First-principles data

Formula & Symmetry & System & observed & Method & Result \\
\hline
Mg$_{3}$SbN & Pm$\bar{3}$m & - & - & AFQMC on cohesion (with the RPA's size correction) & AFQMC atomization energy per atom 3.28 eV/atom; relative correlation contribution to the cohesive energy 49 % \\
TiAlCu$_{2}$ & P4mm & - & - & optB88-vdW & DOS within ~0.2 eV of E$_{F}$ 0.632 states/eV per atom; mean magnitude of the group velocity on the Fermi surface 3.813 10⁵ m/s \\
CaPt5Si3 & C2 & no spin & - & r2SCAN & V/N 18.0 Å³ per atom \\
cubic BP & - & at 4 GPa & BP (F-43m) at ambient pressure: volume 11.68 Å³/atom (diffraction) & LDA & V/N 11.0 Å³ per atom \\